Computed values

Lutetium replacing lanthanum in CuIr4La2P3 (No. 115) (1 out of 6) was studied in MACE-MPA-0 (machine-learned potential), where its substitution energy equals 0.35 eV.

Ca3Pd2Pt7 (No. 166) was studied in r2SCAN, where its absorption of a small sphere in water (400 to 700 nm) equals 18 μm²/μm³ and its absorption of a small sphere in water (700 to 1350 nm) equals 4.0 μm²/μm³.

Cl5I3Pu3 (No. 38) was studied in HSE06, where its theoretical band gap equals 0.00 eV.

Within r2SCAN, N4WZn3 (No. 31) (for T = 300 K) is found to have a lattice thermal conductivity of 37 W/(m K), an isotopically pure lattice thermal conductivity of 42 W/(m K), a lattice thermal conductivity in 100 nm grains of 14 W/(m K), a lattice thermal diffusivity of 14 mm²/s, an isochoric heat capacity of 2.56 MJ/(m³ K) and a heat capacity weighted anharmonic linewidth percent of frequency of 0.57.

Within r²SCAN+rVV10, Te6Tl3TmY2 (No. 12) (remark: 4f levels left out) is found to have an energy above hull of 0.0 meV/atom, a density of 7.06 g/cm³ and a formation energy with spin-orbit coupling of -1.195 eV/atom.

Within r²SCAN+SOC, Ag2AuZn (No. 123) (using the AuCu2Zn cell parameters) is found to have a density of states within about 0.2 eV of the Fermi level of 0.250 states/eV per atom and a mean Fermi velocity of 10.68 10⁵ m/s.

Within r²SCAN+rVV10, orthorhombic ZrSi(010)/orthorhombic Ag3Sn(001) is found to have a work of separation of 1.71 J/m², a shortest distance across of 2.37 Å and a contact potential of 0.178 eV.

Within a hybrid's calculation of manganese's light (HSE06 ΔSCF on r²SCAN+U's structure, scaled to measurement), BaCa2F10Sr2 (No. 166) is found to have an energy of Mn²⁺'s emission of 2.426 eV.

CaF5V (No. 15) was studied in r²SCAN+U, where its volume equals 14.5 Å³ per atom.

KSe6U2 (No. 71) was studied in r²SCAN+rVV10, where its formation energy equals -1.36 eV per atom.

Within r²SCAN+rVV10, TlAgHgBr4 (P21/m) is found to have a theoretical least direct gap of 2.18 eV and a theoretical band gap with spin-orbit coupling of 1.98 eV.

Hf3Pt3Sb4 (No. 220) was studied in r²SCAN+SOC, where its valence spin splitting equals 120 meV and its conduction spin splitting equals 0.00 meV.